| formula | symmetry | functional | remark | energy of formation [eV/atom] | experiment |
|---|---|---|---|---|---|
| CaVB4 | P6/mmm | DFT-PBEsol | - | -0.51 | - |
| PtSr2Zn3 | Fmmm | DFT-r2SCAN | - | -0.49 | - |
| FeGaMnV | F-43m | rVV10 | - | -0.22 | - |
| Co2Fe4MnPd | Pmmm | DFT-r2SCAN | doubtful: it includes the strain energy of another functional's geometry | -0.04 | - |
| C12H36Cl2P4W | I-42m | r2SCAN+rVV10 | - | -0.25 | - |
| AgPtSc2 | P4/mmm | DFT-r2SCAN | - | -0.80 | - |
| ordered Zr2CTe0.5Se0.5 | P-6m2 | r2SCAN+SOC | doubtful: it includes the strain energy of another functional's geometry | -1.25 | - |
| La2SbSe5 | Pbam | r2SCAN+rVV10 | - | -1.59 | - |
| Ni2SnTi | Cmcm | DFT-r2SCAN | - | -0.37 | Ni2SnTi (Fm-3m): formation enthalpy = -187 kJ/mol, or -0.485 eV/atom (298 K, direct reaction calorimetry) |
| ordered ZnSe0.2Te0.8 | R3m | vdW-DF3-opt2 | doubtful: it includes the strain energy of another functional's geometry | -0.44 | - |
| Bi2Cl8Hg3S2 | C2/m | r2SCAN0 | - | -0.89 | - |
| ordered Al0.5Ga0.5As0.5Sb0.5 | Cc | MACE-MPA-0 (machine-learned potential) | - | -0.27 | - |